Crystal & Symmetry & System & Functional & Remark & Result & measured \\
\hline
gamma-Y2Si2O7 & P2_1/c & - & r²SCAN & - & heat capacity at 50 K and constant volume 25 J/(mol K); heat capacity at 100 K and constant volume 74 J/(mol K); heat capacity at 200 K and constant volume 145 J/(mol K); heat capacity at 298 K and constant volume 187 J/(mol K); heat capacity at 600 K and constant volume 242 J/(mol K); heat capacity at 1000 K and constant volume 262 J/(mol K) & - \\
BaCu3O4 & Cmmm & +4.5% axial strain along [001] at fixed cross-section & PBEsol+DMFT & - & electronic heat capacity coefficient 24.520 mJ/(mol K²) & - \\
WMo2 & Fmmm & - & PBEsol+DMFT & - & electronic heat capacity coefficient 4.371 mJ/(mol K²) & - \\
Nb & Im-3m & -2% biaxial strain in the (001) plane & PBEsol+DMFT & - & electronic heat capacity coefficient 3.885 mJ/(mol K²) & unstrained Nb (bcc, Im-3m): Sommerfeld coefficient 7.8 mJ/(mol K²) \\
Sc4Co2Cu & R-3m & - & PBEsol+DMFT & - & electronic heat capacity coefficient 12.019 mJ/(mol K²) & - \\
W2Mo2Ir3Pt & Cmm2 & - & PBEsol+DMFT & - & electronic heat capacity coefficient 10.336 mJ/(mol K²) & - \\
ScMoB2 & Pmc2_1 & - & r²SCAN & - & energy above the convex hull 62 meV atom⁻¹; crystal binding energy relative to isolated atoms 6.13 eV/atom; N(EF) 0.35 per eV per atom; bare Sommerfeld coefficient 3.28 mJ/(mol K²); crystallographic density Dx 5.89 g/cm3 & - \\
PrZnSn & P6_3/mmc & - & r²SCAN & 4f levels left out & energy above the convex hull 0.0 meV atom⁻¹; N(EF) 0.19 per eV per atom; bare Sommerfeld coefficient 1.35 mJ/(mol K²); crystallographic density Dx 7.12 g/cm3; formation enthalpy with spin-orbit coupling -0.739 eV/atom & - \\
BiAsS3 & Pnma & - & r²SCAN+rVV10 & - & entropy of lattice vibrations at 50 K 27.5 J/(mol K); entropy of lattice vibrations at 100 K 68.5 J/(mol K); entropy of lattice vibrations at 200 K 134.0 J/(mol K); entropy of lattice vibrations at 298 K 179.5 J/(mol K); entropy of lattice vibrations at 600 K 263.5 J/(mol K); entropy of lattice vibrations at 1000 K 326.5 J/(mol K) & - \\
amorphous Te70Ge15In15 & - & - & r²SCAN+rVV10 & a learned potential made the glass & vibrational entropy S_vib at room temperature 5.82 k_B per atom; zero-point vibrational energy 18.9 meV atom⁻¹ & - \\
Cu3Sn with 6 of 30 Cu atoms replaced by Pt and 1 of 10 Sn atoms by Sb & - & - & r²SCAN & it fails the test of stability & volume change on formation from the elements -9.47 %; formation enthalpy ΔHf -0.125 eV/atom; energy relative to competing phases 0.101 eV/atom & - \\
Ni3TeO6 & R3 & - & harmonic phonons (r²SCAN, with PBEsol+U's Born charges) & - & S_vib(298 K, r2SCAN) 172 J/(mol K); lattice specific heat at 298 K in the harmonic approximation (r2SCAN) 189 J/(mol K); highest optical phonon frequency at the Gamma point calculated with r2SCAN without LO/TO splitting 645 cm^-1; largest-magnitude imaginary frequency in the r2SCAN phonon spectrum (shown as negative, 0 if none) 0 cm^-1; lowest zone-center optical phonon frequency from r2SCAN (imaginary modes shown as negative) 174 cm^-1; first moment of the normalized r2SCAN phonon density of states 370 cm^-1 & highest zone-centre phonon 693 cm⁻¹ (single crystal, 4 K, polarized Raman) \\
B2AsP & Cm & - & GGA-PBEsol & - & mean linear expansion coefficient α at room temperature 3.170 ppm/°C; mean Gruneisen parameter ⟨γ⟩ (300 K) 0.699; heat capacity Cp at room temperature 64.00 J/(mol K); entropy at 298.15 K 52.04 J/(mol K) & - \\
TiTaPt2 & P4/mmm & - & r²SCAN & - & energy above the convex hull 12 meV atom⁻¹; crystal binding energy relative to isolated atoms 6.84 eV/atom; N(EF) 0.55 per eV per atom; bare Sommerfeld coefficient 5.20 mJ/(mol K²); crystallographic density Dx 16.31 g/cm3; formation enthalpy with spin-orbit coupling -0.831 eV/atom & - \\
Mn2CuSb3 & P-4m2 & - & r²SCAN & - & energy above the convex hull 161 meV atom⁻¹; crystal binding energy relative to isolated atoms 2.99 eV/atom; N(EF) 0.52 per eV per atom; bare Sommerfeld coefficient 7.32 mJ/(mol K²); crystallographic density Dx 7.74 g/cm3; formation enthalpy with spin-orbit coupling 0.008 eV/atom & - \\
V14MoRh & P4/mmm & - & r²SCAN & - & energy above the convex hull 10 meV atom⁻¹; crystal binding energy relative to isolated atoms 4.90 eV/atom; N(EF) 1.29 per eV per atom; bare Sommerfeld coefficient 48.5 mJ/(mol K²); crystallographic density Dx 7.08 g/cm3 & - \\